{"formula": "cubic SrVO3", "case": "u: 3.3, j: 0.41, kelvin: 600", "observed": "SrVO3 (Pm-3m): Sommerfeld coefficient = 8.2 mJ/(mol K²) (from about 0.5 to 20 K, by heat-pulse calorimetry, on a polycrystal)", "xc": "PBEsol+DMFT on the frontier bands at 600 K, paramagnetic", "paramagnetic DMFT energy gap in a low-energy model of the frontier bands [eV]": 0.0, "quasiparticle mass renormalisation factor from DMFT in the frontier-band subspace": 1.57, "Sommerfeld coefficient γ per formula unit from DMFT on the frontier bands [mJ/(mol K²)]": 6.0, "screened local moment along a single axis in paramagnetic frontier-band DMFT [μB]": 0.3, "instantaneous on-site magnetic moment along a single axis from dynamical mean-field theory applied to the frontier bands [μB]": 1.01}